DFT results

At the hybrid DFT (HSE06) level, tetragonal CaNi2Sb2 (P4/nmm, no. 129) shows a theoretical band gap of 0.00 eV.
According to DFT (r2SCAN), monoclinic Ca2TiIrO6 (P21/c, no. 14) has a theoretical band gap of 0.00 eV.
According to DFT (LDA), BaSc2Y (P4/mmm) has a theoretical band gap of 0.00 eV.
At the hybrid DFT (HSE06) level, monoclinic Mg(VO)2(PO4)2 (C2/m, no. 12) shows a theoretical band gap of 3.83 eV.
At the hybrid DFT (HSE06) level, monoclinic Cs3SnTe3 (C2/c, no. 15) shows a theoretical band gap of 1.87 eV.
At the DFT (r2SCAN) level, orthorhombic SrPtGe2 (Cmcm, no. 63) shows a theoretical band gap of 0.00 eV.
According to LMBJ, monoclinic MgCd2Se2Te (Cm, no. 8) has a theoretical band gap of 2.07 eV.
According to HSEsol, orthorhombic KGaTe2 (Cccm, no. 66) has a theoretical band gap of 1.69 eV.
At the hybrid DFT (HSE06) level, trigonal NaCaYCl6 (P-31c, no. 163) shows a theoretical band gap of 6.28 eV.
According to hybrid DFT (HSE06), cubic Cs2PoAt6 (111) (Fm-3m, no. 225) (6.9 Å slab) has a theoretical band gap of 2.15 eV.
At the HSE12 level, a (110) film of Zr2MnRh (about 11 Å thick) shows a theoretical band gap of 0.00 eV.
Experimentally, LaNi4Cu (Haucke compound, P6/mmm) has a band gap of 0 eV (a metal, no gap). At the HISS level, cubic LaNi4Cu (F-43m, no. 216) shows a theoretical band gap of 0.00 eV.
According to vdW-DF-cx, Ga2B2N3Sb (P3m1) has a theoretical band gap of 0.00 eV.
At the hybrid DFT (HSE06) level, a randomly mixed alloy of (SbxRh1−x)2Te3 (x = 0.75) (R-3m, no. 166) shows a theoretical band gap of 0.30 eV.
According to hybrid DFT (HSE06), a random alloy of BaCr0.75Co0.25P2O7 (P-1) has a theoretical band gap of 3.53 eV.
At the DFT (r2SCAN) level, tetragonal Nb6VRh (I4/mmm, no. 139) shows a theoretical band gap of 0.00 eV.
According to DFT (r2SCAN), K4(O2)6Cl (Im-3) has a theoretical band gap of 0.62 eV.
According to TM, W3Pd2 (I4/mmm) (+3% biaxial strain in the (110) plane, other dimensions held) has a theoretical band gap of 0.00 eV.
At the DFT (r2SCAN) level, Y2GaCrO6 (P21/c) shows a theoretical band gap of 2.71 eV.
According to hybrid DFT (HSE06), cubic ZrFeIrGa (F-43m, no. 216) has a theoretical band gap of 0.00 eV.
At the hybrid DFT (HSE06) level, trigonal ordered Ba0.5Sr0.5AgZn (11-20) (P-3m1, no. 164) (9.2 Å slab) shows a theoretical band gap of 0.00 eV.
According to hybrid DFT (HSE06), orthorhombic Ba2HfS4 (Pbam, no. 55) has a theoretical band gap of 2.40 eV.
According to hybrid DFT (HSE06), trigonal CaRhIO6 (P-31c, no. 163) has a theoretical band gap of 3.44 eV.
At the DFT (LDA) level, the (100) surface of HfPdCuSi2 (I-4m2) (3.8 Å film) shows a theoretical band gap of 0.00 eV.
At the DFT (r2SCAN) level, monoclinic SrTa2SO5 (Cm, no. 8) shows a theoretical band gap of 3.75 eV.
At the PBEsol+SOC level, BaFeRhO6 (P312) (at 1.5 GPa) (remark: doubtful) shows a theoretical band gap of 0.00 eV.
At the DFT (r2SCAN) level, tetragonal Na2ReF6 (P42/mnm, no. 136) shows a theoretical band gap of 2.57 eV.
At the hybrid DFT (HSE06) level, spinel Tm2MgS4 (remark: 4f levels left out) shows a theoretical band gap of 2.85 eV.
At the hybrid DFT (HSE06) level, orthorhombic BaSn6 (Cmcm, no. 63) shows a theoretical band gap of 0.00 eV.
As measured, CuCNS (R3m) has a band gap of 3.6 eV (beta, hexagonal (rhombohedral), powder, UV-visible absorption). According to WC, 3R β-CuCNS has a theoretical band gap of 2.07 eV.
At the hybrid DFT (HSE06) level, tetragonal ScPd6Bi (P4/mmm, no. 123) shows a theoretical band gap of 0.00 eV.
Experiment gives unstrained Cu3AsS4 (Pmn21) a band gap of 1.24 eV. According to DFT (r2SCAN), cubic Cu3AsS4 (P-43m, no. 215) ((001) in-plane biaxial strain of -2.4%, no out-of-plane cell relaxation) has a theoretical band gap of 0.00 eV.